First-principles data

According to r2SCAN+U and HSE06, Mn1 O13 Te6 (R-3, rhombohedral) has an electronic part of the relative permittivity (ε_el) of 4.55, a vibrational part of the static dielectric constant of 20.8, an index of refraction (n) of 2.13, a birefringence δ of 0.125, a reflectivity below the band gap of 0.131 and an electronic contribution to the polarizability of 38.3 Å³ per formula unit.
According to r2SCAN and r2SCAN+rVV10, Ag2 Ge1 S1 Te2 (Cmc2_1, orthorhombic) has an electronic part of the relative permittivity (ε_el) of 12.0, a vibrational part of the static dielectric constant of 3.42, an index of refraction (n) of 3.46, a birefringence δ of 0.268, a reflectivity below the band gap of 0.304 and an electronic contribution to the polarizability of 30.8 Å³ per formula unit.
According to HSE06, GeSiO4 (I-4) has an electronic part of the relative permittivity (ε_el) of 2.31, an index of refraction (n) of 1.52, a birefringence δ of 0.007, a reflectivity below the band gap of 0.043 and an electronic contribution to the polarizability of 6.67 Å³ per formula unit.
According to r2SCAN+U and HSE06, F6 Ti1 Y1 (Immm, orthorhombic) (remark: has imaginary modes) has an electronic part of the relative permittivity (ε_el) of 1.98, a vibrational part of the static dielectric constant of 4.04, an index of refraction (n) of 1.41, a birefringence δ of 0.002, a reflectivity below the band gap of 0.029 and an electronic contribution to the polarizability of 8.41 Å³ per formula unit.
At the HSE06 level, Al1 Ca2 O6 V1 (C2/m, monoclinic) shows an electronic part of the relative permittivity (ε_el) of 4.98, an index of refraction (n) of 2.23, a birefringence δ of 0.009, a reflectivity below the band gap of 0.145 and an electronic contribution to the polarizability of 14.0 Å³ per formula unit.
At the PBE0 level, vaterite lutetium borate (C2/c, monoclinic) shows an electronic part of the relative permittivity (ε_el) of 3.24, a lowest optical phonon frequency ω_opt(Γ) of 79 cm^-1 and a highest Γ-point phonon frequency including LO–TO splitting of 1240 cm^-1.
According to HSE06, Fe1 Mn2 O6 W1 (P1, triclinic) has an electronic part of the relative permittivity (ε_el) of 5.09, an index of refraction (n) of 2.26, a birefringence δ of 0.072, a reflectivity below the band gap of 0.149 and an electronic contribution to the polarizability of 15.6 Å³ per formula unit.
According to HSE06, C4H4Li2O6 (lithium tartrate) (C222_1, orthorhombic) has an electronic part of the relative permittivity (ε_el) of 2.31, an index of refraction (n) of 1.52, a birefringence δ of 0.091, a reflectivity below the band gap of 0.042 and an electronic contribution to the polarizability of 10.8 Å³ per formula unit.
According to HSE06, Na3Co2SbO6 (C2/m) has an electronic part of the relative permittivity (ε_el) of 3.37, an index of refraction (n) of 1.83, a birefringence δ of 0.211, a reflectivity below the band gap of 0.087 and an electronic contribution to the polarizability of 14.0 Å³ per formula unit.
According to PBEsol+U, orthorhombic copper germanate has an electronic part of the relative permittivity (ε_el) of 4.12, a vibrational part of the static dielectric constant of 3.55, an index of refraction (n) of 2.03, a birefringence δ of 0.246, a reflectivity below the band gap of 0.116 and an electronic contribution to the polarizability of 7.35 Å³ per formula unit. When it is measured, the electronic permittivity is 3.5 (along x, axis labelled x in source).
At the HSE06 level, Mo1 O12 Sc6 (R-3, rhombohedral) shows an electronic part of the relative permittivity (ε_el) of 4.64, an index of refraction (n) of 2.15, a birefringence δ of 0.048, a reflectivity below the band gap of 0.134 and an electronic contribution to the polarizability of 28.1 Å³ per formula unit.
According to r²SCAN, Ga1 Nb3 O9 (Pmc2_1, orthorhombic) has an electronic part of the relative permittivity (ε_el) of 5.11, a lowest optical phonon frequency ω_opt(Γ) of 38 cm^-1, a highest Γ-point phonon frequency including LO–TO splitting of 993 cm^-1 and a mean infrared-active phonon frequency of 164 cm^-1.
At the HSE06 level, LaAuSn (F-43m) shows an electronic part of the relative permittivity (ε_el) of 22.7, an index of refraction (n) of 4.77, a birefringence δ of 0.000, a reflectivity below the band gap of 0.427 and an electronic contribution to the polarizability of 17.7 Å³ per formula unit.
According to r²SCAN, Ag2 Al1 In1 O4 (P-3m1, trigonal) has an electronic part of the relative permittivity (ε_el) of 5.22, a vibrational part of the static dielectric constant of 4.60, an index of refraction (n) of 2.28, a birefringence δ of 0.069, a reflectivity below the band gap of 0.153 and an electronic contribution to the polarizability of 14.3 Å³ per formula unit.
At the HSE06 level, melilite-type Nd2Be2SiO7 shows an electronic part of the relative permittivity (ε_el) of 3.34, an index of refraction (n) of 1.83, a birefringence δ of 0.037, a reflectivity below the band gap of 0.086 and an electronic contribution to the polarizability of 14.2 Å³ per formula unit.
According to r2SCAN+U and HSE06, Mg1 Mn5 O8 (I-4m2, tetragonal) has an electronic part of the relative permittivity (ε_el) of 4.41, a vibrational part of the static dielectric constant of 6.11, an index of refraction (n) of 2.10, a birefringence δ of 0.268, a reflectivity below the band gap of 0.126 and an electronic contribution to the polarizability of 19.8 Å³ per formula unit.
According to r²SCAN, MgV2O6 (magnesium metavanadate) (C2/m, monoclinic) has an electronic part of the relative permittivity (ε_el) of 3.89, a vibrational part of the static dielectric constant of 7.45, an index of refraction (n) of 1.97, a birefringence δ of 0.307, a reflectivity below the band gap of 0.107 and an electronic contribution to the polarizability of 13.6 Å³ per formula unit.
At the r²SCAN level, Li10N3Br (P-6m2) (remark: has imaginary modes) shows an electronic part of the relative permittivity (ε_el) of 4.48, an index of refraction (n) of 2.12, a birefringence δ of 0.024, a reflectivity below the band gap of 0.128, an electronic contribution to the polarizability of 23.2 Å³ per formula unit and a largest ω_LO among the polar modes of 749 cm^-1.
At the r²SCAN level, B1 O6 Sc3 (Cmc2_1, orthorhombic) shows an electronic part of the relative permittivity (ε_el) of 4.25, a vibrational part of the static dielectric constant of 11.9, an index of refraction (n) of 2.06, a birefringence δ of 0.049, a reflectivity below the band gap of 0.120 and an electronic contribution to the polarizability of 12.5 Å³ per formula unit.
According to r²SCAN, Li2 S3 Ti1 (C2/c, monoclinic) has an electronic part of the relative permittivity (ε_el) of 9.06, a lowest optical phonon frequency ω_opt(Γ) of -32 cm^-1 and a highest Γ-point phonon frequency including LO–TO splitting of 416 cm^-1.
At the HSE06 level, cubic strontium titanate shows an electronic part of the relative permittivity (ε_el) of 5.07, a lowest optical phonon frequency ω_opt(Γ) of -107 cm^-1 and a highest Γ-point phonon frequency including LO–TO splitting of 782 cm^-1. Experimentally, it has an electronic permittivity of 5.1 (cubic perovskite, single crystal, ellipsometry).
According to r²SCAN, Ag1 Au1 P3 (C2/m, monoclinic) has an electronic part of the relative permittivity (ε_el) of 13.6, a vibrational part of the static dielectric constant of 2.72, an index of refraction (n) of 3.69, a birefringence δ of 0.444, a reflectivity below the band gap of 0.329 and an electronic contribution to the polarizability of 18.8 Å³ per formula unit.
At the HSE06 level, Ag2ZnSiS4 (Pc) shows an electronic part of the relative permittivity (ε_el) of 5.42, an index of refraction (n) of 2.33, a birefringence δ of 0.059, a reflectivity below the band gap of 0.159 and an electronic contribution to the polarizability of 23.7 Å³ per formula unit.
At the r²SCAN level, O12 P3 Ta1 Zr1 (R3c, rhombohedral) shows an electronic part of the relative permittivity (ε_el) of 2.97, a vibrational part of the static dielectric constant of 6.42, an index of refraction (n) of 1.72, a birefringence δ of 0.031, a reflectivity below the band gap of 0.071 and an electronic contribution to the polarizability of 23.9 Å³ per formula unit.
According to r²SCAN, Rh1 Sn1 Te1 (P2_1/c, monoclinic) has an electronic part of the relative permittivity (ε_el) of 24.7, a vibrational part of the static dielectric constant of 7.53, an index of refraction (n) of 4.97, a birefringence δ of 0.680, a reflectivity below the band gap of 0.442 and an electronic contribution to the polarizability of 14.4 Å³ per formula unit.
At the HSE06 level, HoTaO4 (C2/c) shows an electronic part of the relative permittivity (ε_el) of 4.11, an index of refraction (n) of 2.03, a birefringence δ of 0.111, a reflectivity below the band gap of 0.115 and an electronic contribution to the polarizability of 8.81 Å³ per formula unit.
According to HSE06, RbFeF4 (rubidium tetrafluoroferrate(III)) (P4/mbm, tetragonal) has an electronic part of the relative permittivity (ε_el) of 2.30, an index of refraction (n) of 1.52, a birefringence δ of 0.001, a reflectivity below the band gap of 0.042 and an electronic contribution to the polarizability of 6.70 Å³ per formula unit.
At the r²SCAN level, Al1 Cs3 Ge2 O7 (C2/c, monoclinic) shows an electronic part of the relative permittivity (ε_el) of 2.71, a vibrational part of the static dielectric constant of 4.64, an index of refraction (n) of 1.65, a birefringence δ of 0.024, a reflectivity below the band gap of 0.060 and an electronic contribution to the polarizability of 22.3 Å³ per formula unit.
According to r2SCAN+U and HSE06, F6 Mg1 Mo1 (R-3, rhombohedral) has an electronic part of the relative permittivity (ε_el) of 2.21, a vibrational part of the static dielectric constant of 3.15, an index of refraction (n) of 1.49, a birefringence δ of 0.011, a reflectivity below the band gap of 0.038 and an electronic contribution to the polarizability of 7.27 Å³ per formula unit.
According to HSE06, EuSO4 (Pnma) has an electronic part of the relative permittivity (ε_el) of 2.86, an index of refraction (n) of 1.69, a birefringence δ of 0.017, a reflectivity below the band gap of 0.066 and an electronic contribution to the polarizability of 7.03 Å³ per formula unit. As measured, it has a refractive index of 1.666 (BaSO4 type, single crystal, at 589 nm, least principal value).
At the r²SCAN level, Cu1 Dy1 O8 W2 (P-1, triclinic) shows an electronic part of the relative permittivity (ε_el) of 5.10, a vibrational part of the static dielectric constant of 12.5, an index of refraction (n) of 2.26, a birefringence δ of 0.351, a reflectivity below the band gap of 0.149 and an electronic contribution to the polarizability of 21.2 Å³ per formula unit.
At the r2SCAN and r2SCAN+rVV10 level, Sr4GeS5 (I4) (remark: has imaginary modes) shows an electronic part of the relative permittivity (ε_el) of 5.18, an index of refraction (n) of 2.28, a birefringence δ of 0.094, a reflectivity below the band gap of 0.152, an electronic contribution to the polarizability of 36.5 Å³ per formula unit and a largest ω_LO among the polar modes of 319 cm^-1.